Simulation summary

Calculations on orthorhombic Ga2 Ru1 (Fddd) (at 1.5 GPa) with revPBE0 yield an average volume per atom of 14.0 Å3/atom. Calculations on electrons in AgCuIn2Se4 (I-4) with HSE06 + SOC yield a Seebeck coefficient S at T = 600 K and doping concentration 1e+18 cm⁻³ of -281 μV/K and a Seebeck coefficient S at T = 600 K and doping concentration 1e+19 cm⁻³ of -118 μV/K. Calculations on monoclinic Cr1 F6 Mn1 Sb1 (C2/c) with r²SCAN+U yield a rate of change of the band gap with pressure of -36.4 meV/GPa, a calculated hydrostatic deformation potential of the gap (dE_g/dlnV) of 1.46 eV, a calculated volume deformation potential of the minimum direct band gap of 1.31 eV, a logarithmic volume derivative of the magnetic moment of 0.08 and a bulk modulus −V(∂P/∂V) of 40.1 GPa. Calculations on orthorhombic Cu1 Hg1 In1 Te3 (C222₁) with r²SCAN yield an average volume per atom of 32.0 Å3/atom. With r²SCAN, we obtain for monoclinic Ca3 Pt1 Sr1 (Cm) an average volume per atom of 35.2 Å3/atom. Calculations on tetragonal Bi1 Mn1 Rb1 (P4/nmm) with DFT-LDA yield a maximum site-projected spin moment of 3.739 μB. As measured, Bi1 Mn1 Rb1 (P4/nmm) has an ordered moment of 4.24 μB (powder, for Mn, 4.2 K, neutron diffraction). With r²SCAN, we obtain for the Mössbauer signal from 99Ru nuclei in orthorhombic Ir3 Ru5 (Cmmm) an average isomer shift relative to Ru metal of -0.07 mm/s. Calculations on orthorhombic Rh1 S2 (Pnma) with r²SCAN yield an energy above the ground-state hull of 0.0 meV atom⁻¹, an energy of cohesion of 4.35 eV atom⁻¹ and a density of 5.54 g/cm3.